Q: What does DFT (r2SCAN) give for YRuRhGa₂ (#119)?
A: The ħω_p is 2.39 eV, the Fermi-surface rms average of vF is 4.03 ×10⁵ m/s, the resistivity–mean free path product (ρλ) is 36.8 ×10⁻¹⁶ Ω m², the lowest Drude plasma frequency is 1.94 eV, the plasma frequency along the direction where it is highest is 2.58 eV and the product of resistivity and electron mean free path along the most favourable axis is 30.6 ×10⁻¹⁶ Ω m².

Q: What does DFT (r2SCAN) give for DyCo₆Ge₆ (#191)?
A: The ħω_p is 2.16 eV, the Fermi-surface rms average of vF is 3.29 ×10⁵ m/s, the resistivity–mean free path product (ρλ) is 37.1 ×10⁻¹⁶ Ω m², the lowest Drude plasma frequency is 1.70 eV, the plasma frequency along the direction where it is highest is 2.87 eV and the product of resistivity and electron mean free path along the most favourable axis is 22.3 ×10⁻¹⁶ Ω m².

Task: estimate the DFT (r2SCAN) result for Mg₄Pd₂In₃ (#12).
Answer: ħω_p 5.17 eV, Fermi-surface rms average of vF 8.96 ×10⁵ m/s, resistivity–mean free path product (ρλ) 17.6 ×10⁻¹⁶ Ω m², lowest Drude plasma frequency 4.30 eV, plasma frequency along the direction where it is highest 5.77 eV and product of resistivity and electron mean free path along the most favourable axis 14.6 ×10⁻¹⁶ Ω m²

Q: What does DFT (r2SCAN) give for AgZn₃ (#187)?
A: The ħω_p is 8.21 eV, the Fermi-surface rms average of vF is 13.0 ×10⁵ m/s, the resistivity–mean free path product (ρλ) is 9.98 ×10⁻¹⁶ Ω m², the lowest Drude plasma frequency is 8.16 eV, the plasma frequency along the direction where it is highest is 8.32 eV and the product of resistivity and electron mean free path along the most favourable axis is 9.55 ×10⁻¹⁶ Ω m².

Q: What does DFT (r2SCAN) give for BaSr2Au2 (P4/mbm)?
A: The ħω_p is 2.08 eV, the Fermi-surface rms average of vF is 3.14 ×10⁵ m/s, the resistivity–mean free path product (ρλ) is 39.2 ×10⁻¹⁶ Ω m², the lowest Drude plasma frequency is 2.05 eV, the plasma frequency along the direction where it is highest is 2.09 eV and the product of resistivity and electron mean free path along the most favourable axis is 39.0 ×10⁻¹⁶ Ω m².

Task: estimate the DFT (r2SCAN) result for Co2NiRh (I4/mmm).
Answer: ħω_p 6.14 eV, Fermi-surface rms average of vF 4.98 ×10⁵ m/s, resistivity–mean free path product (ρλ) 8.10 ×10⁻¹⁶ Ω m², lowest Drude plasma frequency 5.93 eV, plasma frequency along the direction where it is highest 6.24 eV and product of resistivity and electron mean free path along the most favourable axis 7.55 ×10⁻¹⁶ Ω m²

Q: What does DFT (r2SCAN) give for TiGaAl₂ (#139)?
A: The ħω_p is 4.62 eV, the Fermi-surface rms average of vF is 5.96 ×10⁵ m/s, the resistivity–mean free path product (ρλ) is 14.1 ×10⁻¹⁶ Ω m², the lowest Drude plasma frequency is 4.20 eV, the plasma frequency along the direction where it is highest is 4.82 eV and the product of resistivity and electron mean free path along the most favourable axis is 13.5 ×10⁻¹⁶ Ω m².

Task: estimate the DFT (r2SCAN) result for LiCa₂Rh₂ (#71).
Answer: ħω_p 3.84 eV, Fermi-surface rms average of vF 5.68 ×10⁵ m/s, resistivity–mean free path product (ρλ) 21.8 ×10⁻¹⁶ Ω m², lowest Drude plasma frequency 1.83 eV, plasma frequency along the direction where it is highest 5.88 eV and product of resistivity and electron mean free path along the most favourable axis 10.4 ×10⁻¹⁶ Ω m²

Q: What does DFT (r2SCAN) give for RbNiMnS3 (P21/m)?
A: The ħω_p is 1.62 eV, the Fermi-surface rms average of vF is 3.35 ×10⁵ m/s, the resistivity–mean free path product (ρλ) is 70.5 ×10⁻¹⁶ Ω m², the lowest Drude plasma frequency is 0.05 eV, the plasma frequency along the direction where it is highest is 2.80 eV and the product of resistivity and electron mean free path along the most favourable axis is 24.3 ×10⁻¹⁶ Ω m².

Task: estimate the DFT (r2SCAN) result for ErPd2Si (Pnma).
Answer: ħω_p 2.49 eV, Fermi-surface rms average of vF 3.62 ×10⁵ m/s, resistivity–mean free path product (ρλ) 30.8 ×10⁻¹⁶ Ω m², lowest Drude plasma frequency 2.01 eV, plasma frequency along the direction where it is highest 3.05 eV and product of resistivity and electron mean free path along the most favourable axis 21.4 ×10⁻¹⁶ Ω m²

Task: estimate the r²SCAN+U result for V2O(PO4) (I41/amd).
Answer: ħω_p 0.53 eV, Fermi-surface rms average of vF 1.82 ×10⁵ m/s, resistivity–mean free path product (ρλ) 344 ×10⁻¹⁶ Ω m², lowest Drude plasma frequency 0.35 eV, plasma frequency along the direction where it is highest 0.60 eV and product of resistivity and electron mean free path along the most favourable axis 291 ×10⁻¹⁶ Ω m²

Task: estimate the DFT (r2SCAN) result for NiCuSi (P63/mmc).
Answer: ħω_p 6.62 eV, Fermi-surface rms average of vF 9.08 ×10⁵ m/s, resistivity–mean free path product (ρλ) 10.3 ×10⁻¹⁶ Ω m², lowest Drude plasma frequency 5.54 eV, plasma frequency along the direction where it is highest 7.10 eV and product of resistivity and electron mean free path along the most favourable axis 9.10 ×10⁻¹⁶ Ω m²

Q: What does DFT (r2SCAN) give for Sc3Ru4Al (Pmmm)?
A: The ħω_p is 5.17 eV, the Fermi-surface rms average of vF is 4.39 ×10⁵ m/s, the resistivity–mean free path product (ρλ) is 9.14 ×10⁻¹⁶ Ω m², the lowest Drude plasma frequency is 4.34 eV, the plasma frequency along the direction where it is highest is 6.29 eV and the product of resistivity and electron mean free path along the most favourable axis is 7.11 ×10⁻¹⁶ Ω m².

Q: What does DFT (r2SCAN) give for Sc₂Mg₃Pd₄ (#164)?
A: The ħω_p is 4.91 eV, the Fermi-surface rms average of vF is 5.48 ×10⁵ m/s, the resistivity–mean free path product (ρλ) is 11.8 ×10⁻¹⁶ Ω m², the lowest Drude plasma frequency is 4.76 eV, the plasma frequency along the direction where it is highest is 4.98 eV and the product of resistivity and electron mean free path along the most favourable axis is 11.3 ×10⁻¹⁶ Ω m².

Q: What does r²SCAN+rVV10 give for Zr₅P₂Se₄ (#166)?
A: The ħω_p is 2.21 eV, the Fermi-surface rms average of vF is 3.71 ×10⁵ m/s, the resistivity–mean free path product (ρλ) is 47.3 ×10⁻¹⁶ Ω m², the lowest Drude plasma frequency is 0.84 eV, the plasma frequency along the direction where it is highest is 2.65 eV and the product of resistivity and electron mean free path along the most favourable axis is 34.4 ×10⁻¹⁶ Ω m².

Task: estimate the DFT (r2SCAN) result for Sc₅Pd₄Ag (#123).
Answer: ħω_p 5.74 eV, Fermi-surface rms average of vF 5.91 ×10⁵ m/s, resistivity–mean free path product (ρλ) 9.15 ×10⁻¹⁶ Ω m², lowest Drude plasma frequency 5.06 eV, plasma frequency along the direction where it is highest 6.05 eV and product of resistivity and electron mean free path along the most favourable axis 8.54 ×10⁻¹⁶ Ω m²

Task: estimate the DFT (r2SCAN) result for ordered SrZn₂Sn₀.₅Si₁.₅ (#115).
Answer: ħω_p 4.42 eV, Fermi-surface rms average of vF 9.42 ×10⁵ m/s, resistivity–mean free path product (ρλ) 26.1 ×10⁻¹⁶ Ω m², lowest Drude plasma frequency 1.24 eV, plasma frequency along the direction where it is highest 5.34 eV and product of resistivity and electron mean free path along the most favourable axis 18.2 ×10⁻¹⁶ Ω m²

Task: estimate the DFT (r2SCAN) result for Cu₇Au₃Al₄ (#12).
Answer: ħω_p 6.86 eV, Fermi-surface rms average of vF 9.39 ×10⁵ m/s, resistivity–mean free path product (ρλ) 10.1 ×10⁻¹⁶ Ω m², lowest Drude plasma frequency 6.34 eV, plasma frequency along the direction where it is highest 7.63 eV and product of resistivity and electron mean free path along the most favourable axis 8.57 ×10⁻¹⁶ Ω m²

Task: estimate the DFT (r2SCAN) result for Sr₂RhIr₃Si₄ (#115).
Answer: ħω_p 4.03 eV, Fermi-surface rms average of vF 5.13 ×10⁵ m/s, resistivity–mean free path product (ρλ) 16.4 ×10⁻¹⁶ Ω m², lowest Drude plasma frequency 1.97 eV, plasma frequency along the direction where it is highest 4.74 eV and product of resistivity and electron mean free path along the most favourable axis 12.0 ×10⁻¹⁶ Ω m²

Task: estimate the DFT (r2SCAN) result for Zr₂Pd₃ (#139).
Answer: ħω_p 4.11 eV, Fermi-surface rms average of vF 4.48 ×10⁵ m/s, resistivity–mean free path product (ρλ) 14.1 ×10⁻¹⁶ Ω m², lowest Drude plasma frequency 3.45 eV, plasma frequency along the direction where it is highest 4.40 eV and product of resistivity and electron mean free path along the most favourable axis 12.4 ×10⁻¹⁶ Ω m²

Q: What does DFT (r2SCAN) give for CrCoNi₃ (#11)?
A: The ħω_p is 2.85 eV, the Fermi-surface rms average of vF is 1.91 ×10⁵ m/s, the resistivity–mean free path product (ρλ) is 14.3 ×10⁻¹⁶ Ω m², the lowest Drude plasma frequency is 2.43 eV, the plasma frequency along the direction where it is highest is 3.06 eV and the product of resistivity and electron mean free path along the most favourable axis is 11.9 ×10⁻¹⁶ Ω m².

Task: estimate the DFT (r2SCAN) result for Pd₃InAl₂ (#123).
Answer: ħω_p 7.01 eV, Fermi-surface rms average of vF 10.7 ×10⁵ m/s, resistivity–mean free path product (ρλ) 10.9 ×10⁻¹⁶ Ω m², lowest Drude plasma frequency 5.53 eV, plasma frequency along the direction where it is highest 7.64 eV and product of resistivity and electron mean free path along the most favourable axis 9.07 ×10⁻¹⁶ Ω m²

Q: What does DFT (r2SCAN) give for Mg5PdAg2 (Pbam)?
A: The ħω_p is 6.78 eV, the Fermi-surface rms average of vF is 10.2 ×10⁵ m/s, the resistivity–mean free path product (ρλ) is 11.4 ×10⁻¹⁶ Ω m², the lowest Drude plasma frequency is 6.60 eV, the plasma frequency along the direction where it is highest is 6.96 eV and the product of resistivity and electron mean free path along the most favourable axis is 11.2 ×10⁻¹⁶ Ω m².

Q: What does DFT (r2SCAN) give for MgTiPd₁₄ (#123)?
A: The ħω_p is 4.11 eV, the Fermi-surface rms average of vF is 3.39 ×10⁵ m/s, the resistivity–mean free path product (ρλ) is 11.9 ×10⁻¹⁶ Ω m², the lowest Drude plasma frequency is 3.69 eV, the plasma frequency along the direction where it is highest is 4.31 eV and the product of resistivity and electron mean free path along the most favourable axis is 11.1 ×10⁻¹⁶ Ω m².

Q: What does DFT (r2SCAN) give for Sr₂LaAg₃ (#65)?
A: The ħω_p is 3.48 eV, the Fermi-surface rms average of vF is 4.14 ×10⁵ m/s, the resistivity–mean free path product (ρλ) is 18.3 ×10⁻¹⁶ Ω m², the lowest Drude plasma frequency is 3.06 eV, the plasma frequency along the direction where it is highest is 3.75 eV and the product of resistivity and electron mean free path along the most favourable axis is 16.1 ×10⁻¹⁶ Ω m².

Q: What does DFT (r2SCAN) give for PtIrO₄ (#65)?
A: The ħω_p is 2.08 eV, the Fermi-surface rms average of vF is 2.40 ×10⁵ m/s, the resistivity–mean free path product (ρλ) is 30.3 ×10⁻¹⁶ Ω m², the lowest Drude plasma frequency is 1.28 eV, the plasma frequency along the direction where it is highest is 2.58 eV and the product of resistivity and electron mean free path along the most favourable axis is 21.7 ×10⁻¹⁶ Ω m².

Q: What does DFT (r2SCAN) give for hcp elemental rhodium?
A: The ħω_p is 8.38 eV, the Fermi-surface rms average of vF is 4.89 ×10⁵ m/s, the resistivity–mean free path product (ρλ) is 3.73 ×10⁻¹⁶ Ω m², the lowest Drude plasma frequency is 7.97 eV, the plasma frequency along the direction where it is highest is 9.15 eV and the product of resistivity and electron mean free path along the most favourable axis is 2.82 ×10⁻¹⁶ Ω m².
Experimentally, Rh (Fm-3m) has a plasma energy of 5.19 eV (from infrared Drude fit, optical) and a product of resistivity and mean free path of 4.5 10⁻¹⁶ Ω m² (film, by Fuchs' model, Fuchs-Sondheimer fit of resistivity against thickness).

Q: What does DFT (r2SCAN) give for Y2AgGe2 (C2/m)?
A: The ħω_p is 2.55 eV, the Fermi-surface rms average of vF is 3.48 ×10⁵ m/s, the resistivity–mean free path product (ρλ) is 31.1 ×10⁻¹⁶ Ω m², the lowest Drude plasma frequency is 2.17 eV, the plasma frequency along the direction where it is highest is 3.02 eV and the product of resistivity and electron mean free path along the most favourable axis is 24.6 ×10⁻¹⁶ Ω m².

Task: estimate the DFT (r2SCAN) result for Au₂In₂Ga (#11).
Answer: ħω_p 6.42 eV, Fermi-surface rms average of vF 10.0 ×10⁵ m/s, resistivity–mean free path product (ρλ) 12.4 ×10⁻¹⁶ Ω m², lowest Drude plasma frequency 5.13 eV, plasma frequency along the direction where it is highest 7.36 eV and product of resistivity and electron mean free path along the most favourable axis 9.78 ×10⁻¹⁶ Ω m²

Q: What does DFT (r2SCAN) give for Sc₂WMn₃ (#12)?
A: The ħω_p is 1.53 eV, the Fermi-surface rms average of vF is 1.24 ×10⁵ m/s, the resistivity–mean free path product (ρλ) is 29.5 ×10⁻¹⁶ Ω m², the lowest Drude plasma frequency is 1.29 eV, the plasma frequency along the direction where it is highest is 1.79 eV and the product of resistivity and electron mean free path along the most favourable axis is 23.4 ×10⁻¹⁶ Ω m².

Task: estimate the DFT (r2SCAN) result for Pt8Cu2Ga (C2/m).
Answer: ħω_p 3.27 eV, Fermi-surface rms average of vF 2.95 ×10⁵ m/s, resistivity–mean free path product (ρλ) 16.1 ×10⁻¹⁶ Ω m², lowest Drude plasma frequency 3.13 eV, plasma frequency along the direction where it is highest 3.51 eV and product of resistivity and electron mean free path along the most favourable axis 14.6 ×10⁻¹⁶ Ω m²

Q: What does DFT (r2SCAN) give for SrAu₅Sn₂ (#71)?
A: The ħω_p is 4.96 eV, the Fermi-surface rms average of vF is 7.98 ×10⁵ m/s, the resistivity–mean free path product (ρλ) is 16.5 ×10⁻¹⁶ Ω m², the lowest Drude plasma frequency is 4.92 eV, the plasma frequency along the direction where it is highest is 5.03 eV and the product of resistivity and electron mean free path along the most favourable axis is 15.6 ×10⁻¹⁶ Ω m².